Simulation summary

We ran r2SCAN on KAlGeO4 (I-4) and found that its average volume per atom is 16 Å³/atom.

When lithium cobalt manganese oxide (LiCoMnO4) (P4_122, tetragonal) is calculated with r²SCAN+U, the average volume per atom is 9 Å³/atom.

We ran r²SCAN+rVV10 on Y2WO6 (P2/c) and found that its average volume per atom is 12 Å³/atom. As measured, Y2WO6 (P212121) has a volume of 12.98 Å³/atom (diffraction).

We ran r²SCAN+U on FeSbO4 (Cmmm, orthorhombic) and found that its average volume per atom is 11 Å³/atom.

When Mn4Co5Al (P4/mmm) is calculated with r2SCAN, the average volume per atom is 12 Å³/atom.

We ran r²SCAN+rVV10 on Fr3Br2F (Cmcm, orthorhombic) and found that its average volume per atom is 41 Å³/atom.

We ran r2SCAN on Sc3OsC4 (Immm) and found that its average volume per atom is 12 Å³/atom. In the lab, it shows a volume of 11.51 Å³/atom (293 K, diffraction).

We ran r²SCAN+rVV10 on zirconium tungsten telluride (ZrWTe4) (Cm, monoclinic) and found that its average volume per atom is 28 Å³/atom.

When GeSb4Te4 (P-3m1, trigonal) is calculated with r²SCAN+rVV10, the average volume per atom is 31 Å³/atom.

We ran r2SCAN on the Mn-Pt-Cu compound MnPt4Cu (P2_1/m, monoclinic) and found that its average volume per atom is 15 Å³/atom.

When calcium gold germanide (Ca4Au5Ge3) (P-6m2, hexagonal) is calculated with r2SCAN, the average volume per atom is 22 Å³/atom.

We ran r2SCAN on KLiZn3O4 (Cm) and found that its average volume per atom is 12 Å³/atom.